Formula, Symmetry, System, Method, Remark, Result, experiment
cobalt triantimonide, "Im-3, #204", -, vdW-DF3-opt2, -, "sound velocity, longitudinal 4.72 km/s; transverse sound velocity 2.81 km/s; Debye temperature 323 K", "longitudinal speed of sound 4.76 km/s (skutterudite, 298 K, 99% dense), transverse speed of sound 2788 m/s (skutterudite, 298 K), Debye temperature 307 K (from the speed of sound)"
amorphous Si0.6Ga0.4O1.8/gallium nitride interface, -, -, r2SCAN with hybrid band edges, a learned potential made the glass, valence band offset (barrier for holes) 1.90 eV, -
Ca3Pt4As4, "Pmmm, #47", -, r2SCAN meta-GGA, -, unscreened plasma energy of the conduction electrons 2.92 eV; minimum Drude plasma frequency over polarization directions 2.38 eV; ħω of the lowest plasmon 14.42 eV; localized surface plasmon resonance quality factor −ε_1/ε_2 at 633 nm 0.04; solar energy absorption of an opaque layer 52 %; visible light transmittance of a 10 nm film 40 %, -
dicobalt nitride, "Pbcn, #60", -, r2SCAN meta-GGA, -, 3d-projected local density of states at the Fermi level per eV per cobalt atom 0.99; 2p-projected local density of states at the Fermi level per eV per nitrogen atom 0.18, -
Cs2AgI3, "Pnma, #62", -, r2SCAN+rVV10, -, mean force-constant self-term for Cs 26 N/m; mean force-constant self-term for Ag 35 N/m; mean force-constant self-term for I 38 N/m, -
Fe3Ga, -, "(10-10) surface slab, thickness t ≈ 13 Å", HSE06 hybrid DFT, doubtful, vacuum work function 4.49 eV, -
c-Zr3N4, I-43d, "Co substituting for Zr, 1 in 12", B3PW91, -, calculated ε(lowest unoccupied) − ε(highest occupied) 0.000 eV, -
Pb6S2SeTe3, "C2/m, #12", +1.5% equibiaxial strain in (001), HSE06 hybrid DFT, doubtful, refractive index at 589 nm 6.043, -
Ce3Pd20Ge6, "Fm-3m, #225", -, r2SCAN meta-GGA, -, V/N 16.8 Å³/atom, volume 16.62 Å³/atom (diffraction)
Ba3HfSn2O9, P-3m1, at 600 K, r2SCAN meta-GGA, -, lattice thermal conductivity (κ_l) along [100] 3.7 W/m-K; b-axis lattice thermal conductivity 3.7 W/m-K; lattice thermal conductivity along the c axis 3.6 W/m-K, -
VCrB2, "Amm2, #38", +0.75% equibiaxial strain in (001), BLYP, -, DOS within ~0.2 eV of E_F 0.573 states/eV per atom; average Fermi velocity 3.414 10⁵ m/s, -
Tl2CaHgF6, "P-1, #2", -, r2SCAN meta-GGA, -, hole mass 2° off [01−1] 2.3 mₑ; hole mass 10° off [1−1−1] 3.2 mₑ; hole effective mass at 11° from the a axis 4.8 mₑ, -
Sc2Ni2Sn, "P4/mbm, #127", -, r2SCAN meta-GGA, -, electron–phonon coupling constant λ 0.44; relative contribution of the three lowest phonon branches to λ 20 %; T_c 0.61 K; T_c (anisotropic) 0.90 K; critical temperature T_c estimated with McMillan's equation 0.71 K; Tc (Allen-Dynes) 0.72 K, -
Pd2AuCu2, Cmcm, -, SevenNet-0 (machine-learned potential), -, incompressibility 150 GPa, -
SrCu2Sn2Bi4, P2/m, -, r2SCAN meta-GGA, -, theoretical density 8.46 g/cm^3; formation energy with respect to competing phases 45 meV atom⁻¹; cohesive energy 2.99 eV/atom; total DOS at the Fermi energy 0.26 per eV per atom, -
PdAg2Cu3Sn6, P3m1, +2% uniaxial strain along [0001], vdW-DF-cx, -, DOS within ~0.4 eV of E_F 0.367 states/eV per atom, -
Bi4In2S9, "P-3c1, #165", -, HSE06 + SOC, -, "thermopower S (undoped, a direction, 600 K) -405 μV K⁻¹; thermopower S (undoped, a direction, 900 K) -269 μV K⁻¹", -
Ca4CdSe5, "R3m, #160", temperature: 300, "Boltzmann equation in PET-MAD, on a structure that the potential relaxed and DFT didn't", -, "relative weight of the Wigner coherence term in κ_lat at room temperature (BTE with an ML interatomic potential) 3.60 %; Γ_4ph/Γ_total of heat-carrying modes (300 K, BTE, ML potential) 15.9 %; MLIP-BTE mean free path Λ_50 at 50% thermal conductivity accumulation at room temperature 20.8 nm; a-axis lattice thermal conductivity at room temperature (BTE, machine-learned potential) 4.35 W/m-K; lattice contribution to the thermal conductivity along b at room temperature (Boltzmann transport, ML interatomic potential) 4.35 W/m-K; MLIP-based BTE lattice thermal conductivity along c at room temperature 2.14 W/m-K", -
C12H8CuN8NiO4, "C2/c, #15", -, r2SCAN+rVV10, -, spontaneous magnetization 0.084 T, -
InSiTe3, C2/m, "Sb on Te's site, site 8j at 0.24 0.17 0.74", r2SCAN+rVV10 with HSE06 band edges, -, zero-phonon line energy E_ZPL for capture of an electron by the defect with charge 0 0.67 eV; structural relaxation energy after a defect of charge 0 captures an electron 0.13 eV; average phonon energy for electron capture in charge state 0 19 meV; lower limit on the Huang–Rhys factor for electron capture by a center of charge 0 6.9; classical electron capture barrier ΔE_b (initial charge 0) 0.54 eV; emission peak energy for radiative electron capture in charge state 0 0.53 eV, -
VRh2Ir, "Cmcm, #63", -, r2SCAN meta-GGA, -, 3d-projected local density of states at the Fermi level per eV per vanadium atom 0.39; 4d-projected local density of states at the Fermi level per eV per rhodium atom 0.43; 5d-projected local density of states at the Fermi level per eV per iridium atom 0.45, -
Mn2ZnAs2, P-3m1, -, DFT-LDA, it relaxed far from the starting structure, ΔE_f 0.16 eV/atom, -
CaCo4P2, "P4_2/mnm, #136", -, r2SCAN meta-GGA, -, volume-normalised absorption cross-section of a small spherical particle in water over 400–700 nm 17 μm²/μm³; volume-normalised absorption cross-section of a small spherical particle in water over 700–1350 nm 4.2 μm²/μm³, -
Zr2TaFe8Al, "R3m, #160", -, r2SCAN + SOC, -, magnetic anisotropy energy density 1.90 MJ/m³; magnetic anisotropy energy (MAE) 0.25 meV per magnetic atom; anisotropy field 4.5 T; hardness parameter κ 1.45; upper bound on (BH)_max 225 kJ/m³; spin contribution to the magnetization 1.06 T, -